DFT results

[PET-OMAD-S (machine-learned potential)] Cd₂TeS (space group P4̄m2, no. 115): isotropic aggregate VS = 1.627 km/s, θD from elastic constants = 177.2 K
[DFT (PBE)] Li4BrCl3 (space group Pm-3m): isotropic aggregate VS = 2.778 km/s, θD from elastic constants = 349.4 K
[DFT (PBEsol)] Sc₃PbS₄ (space group Pm3̄m, no. 221): isotropic aggregate VS = 3.075 km/s, θD from elastic constants = 379.6 K
[PET-OMAD-S (machine-learned potential)] BaSr₃S₄ (space group Pm3̄m, no. 221): isotropic aggregate VS = 2.756 km/s, θD from elastic constants = 299.6 K
[DFT (PBEsol)] GaBAs₂ (space group P4̄m2, no. 115), (001)-plane biaxial strain: +2.4%: isotropic aggregate VS = 3.498 km/s, θD from elastic constants = 435.6 K
[DFT (PBEsol)] alpha-germanium telluride, (0001)-plane biaxial strain: -1.2%: isotropic aggregate VS = 2.351 km/s, θD from elastic constants = 261.3 K; vs experimental value: unstrained GeTe (R3m): transverse speed of sound 1.74 km/s (polycrystal, 300 K, resonant ultrasound); unstrained GeTe (trigonal, distorted NaCl, R3m): Debye temperature 205 K (calorimetric, three-dimensional Debye fit, 50 K to room temperature)
[DFT (PBEsol)] gallium arsenide (GaAs), (001)-plane biaxial strain: -1%: isotropic aggregate VS = 2.847 km/s, θD from elastic constants = 333.7 K; vs experimental value: unstrained GaAs (F-43m): transverse speed of sound 3.35 km/s (single crystal, 300 K, piezoelectrically active shear mode); unstrained GaAs (zincblende, F-43m): Debye temperature 355 K
[DFT (LDA)] HfZn₃ (space group Fm3̄m, no. 225): isotropic aggregate VS = 2.055 km/s, θD from elastic constants = 283.3 K
[EAM (force field)] Fe₂Pt₈CoNi₅ (space group I4̄2m, no. 121): isotropic aggregate VS = 1.879 km/s, θD from elastic constants = 270.1 K
[PET-OMAD-S (machine-learned potential)] IrRh₃Al₄ (space group Im3̄m, no. 229): isotropic aggregate VS = 3.284 km/s, θD from elastic constants = 461.4 K